{"formula": "SnO2", "sg": "I4/m", "xc": "the Bethe-Salpeter equation (on r²SCAN's bands)", "BSE binding energy of the lowest singlet exciton [eV]": 0.416, "energy difference ΔE between the first non-dark singlet state and the lowest singlet state [meV]": 373, "observed": "SnO2 (P42/mnm): exciton binding 0.03 eV (from the exciton spectra)"}
{"formula": "monoclinic AlNbO4", "case": "gap: HSE06", "xc": "the Bethe-Salpeter equation (on r²SCAN's bands)", "BSE binding energy of the lowest singlet exciton [eV]": 1.266, "E(first bright exciton) − E(S1) [meV]": 198, "energy difference ΔE between the first non-dark singlet state and the lowest singlet state [meV]": 55, "total oscillator strength f_tot of the first bright exciton [per nm³]": 0.22, "polarization-maximized oscillator strength of the lowest bright excitonic transition [per nm³]": 0.7, "singlet–triplet exchange splitting of the lowest exciton [meV]": 324.9}